Computed values

Q: What does DFT (r2SCAN) give for Eu2RhSbO7 in Imma, No. 74?
A: The states at Fermi level with spin-orbit coupling is 0.61 per eV per atom.

Q: What does r2SCAN+rVV10 give for ThSe2(100) grown on SiC(110) [F-43m]?
A: The work of separation is 1.38 J/m², the shortest distance across is 2.03 Å and the interface dipole is 0.36 eV.

Q: What does DFT (r2SCAN) give for TaNb6Pt in Amm2, No. 38?
A: The mean Bader basin volume (Ta) is 17.2 Å³, the mean Bader basin volume (Nb) is 16.5 Å³ and the mean Bader basin volume (Pt) is 23.2 Å³.

Task: estimate the DFT (r2SCAN) result for Mg4Rh7As6 in Im-3m, No. 229.
Answer: plasma energy 2.5 eV, root mean square Fermi speed 0.34 ×10⁶ m/s, coupling weighted logarithmic mean phonon energy 18 meV, coupling weighted root mean square phonon energy 20 meV, lambda times mean square phonon energy 130 meV² and phonon energy below which half of lambda lies 18 meV

Task: estimate the DFT (r2SCAN) result for Cs4Mg3H10 in Cmce (at 300 K).
Answer: lattice thermal conductivity 2.0 W/(m K), isotopically pure lattice thermal conductivity 2.0 W/(m K), lattice thermal conductivity in 100 nm grains 1.3 W/(m K), lattice thermal diffusivity 1.5 mm²/s, isochoric heat capacity 1.34 MJ/(m³ K) and heat capacity weighted anharmonic linewidth percent of frequency 3.5

Task: estimate the hybrid DFT (HSE06) result for RbBe2(BO3)F2 in R-3c.
Answer: calculated band gap 7.9 eV
Measurements on RbBe2(BO3)F2 (R32) find an optical gap of 7.75 eV (UV absorption edge).

Q: What does r2SCAN+SOC give for SrSn3Te4 in P4/mmm (remark: The undoped crystal's own electrons and holes change the coefficient by 10 μV/K or more up to 10¹⁸ per cm³ at 600 K and up to 10¹⁹ at 900 K, and the second set's often at heavier doping and lower temperature too. Those values hang on the gap, and on giving electrons and holes the same relaxation time. r2SCAN usually makes a gap too narrow. HSE06 gives these bands a gap of 0.29 eV)?
A: The undoped Seebeck coefficient with scattering by density of states (300 K) is 127 μV/K, the undoped Seebeck coefficient with scattering by density of states (600 K) is 63 μV/K and the undoped Seebeck coefficient with scattering by density of states (900 K) is 46 μV/K.

Q: What does DFT (r2SCAN) give for Gd3In in Pm-3m, No. 221?
A: The permittivity at 633 nm (ε1) is -5.9 and the permittivity at 633 nm (ε2) is 17.

Q: What does r2SCAN+rVV10 give for In2Se5 in Cc, No. 9?
A: The electrons per atom (filled shells, In 5s) is 1.0, the band centre from the valence band top (filled shells, In 5s) is -5.79 eV, the electrons per atom (filled shells, In 5p) is 1.5, the electrons per atom (filled shells, Se 4p) is 4.3 and the band centre from the valence band top (filled shells, Se 4p) is -2.55 eV.

Q: What does DFT (r2SCAN) give for Ba2Ca3Sn4 in P21/c, No. 14?
A: The electrons per atom (filled shells, Ba 5p) is 6.0, the band centre from the Fermi level (filled shells, Ba 5p) is -13.55 eV, the electrons per atom (filled shells, Sn 5s) is 1.7, the band centre from the Fermi level (filled shells, Sn 5s) is -6.65 eV, the electrons per atom (filled shells, Sn 5p) is 3.8 and the band centre from the Fermi level (filled shells, Sn 5p) is -1.22 eV.

Task: estimate the r2SCAN with HSE06 band edges result for Co on the In site in bixbyite indium(III) oxide (position 8a, x/a = 0, y/b = 0, z/c = 0) (remark: further charges may be stable).
Answer: emission width at 300 K (hole capture at charge 0) 0.42 eV

Task: estimate the DFT (r2SCAN) result for BaCaPdAg in R3m, No. 160.
Answer: calculated band gap 0.0 eV